DFT results

PbGe5Te6 (P3m1, trigonal); r2SCAN+rVV10; E_form: -0.1 eV/atom
YNiBC (P4/nmm, tetragonal); r2SCAN; D_calc: 5.88 g/cm^3; formation energy ΔEcp relative to the most competing phases: -23 meV atom⁻¹; energy of cohesion: 6.25 eV/atom; density of states at the Fermi level: 0.17 per eV per atom
Ga2AlBAs4 (Cm); MACE-MPA-0 (machine-learned potential) (remark: without LO-TO splitting); ω_max(Γ): 422 cm^-1
Be2B11C2 (Cm, monoclinic); a learned potential, which relaxed it where DFT didn't; volume V from ML-potential-only geometry optimization: 7.54 Å^3/atom; ML-potential formation energy at its own relaxed geometry: 0.018 eV/atom; energy relative to competing phases after MLIP-only relaxation: 185 meV atom⁻¹
LiGaSe2 (lithium gallium selenide) (R3m, rhombohedral), +1.2% shear strain between [1-100] and [0001]; PBE; frequency of the lowest Γ-point optical mode (negative values denote imaginary frequencies): 52.76 cm^-1
GaBP2 (P-4m2, tetragonal), -0.5% biaxial strain in the (001) plane; PBEsol; calculated VBM–CBM gap: 0.1 eV
K2Ag3BH4 (P3, trigonal); r2SCAN+rVV10; net magnetic moment μ: 0.0 μ_B/atom
SrGa4 (I4/mmm, tetragonal); PBEsol; cell volume per atom: 21 Å^3/atom; vs expt.: volume = 21.19 Å³/atom (diffraction)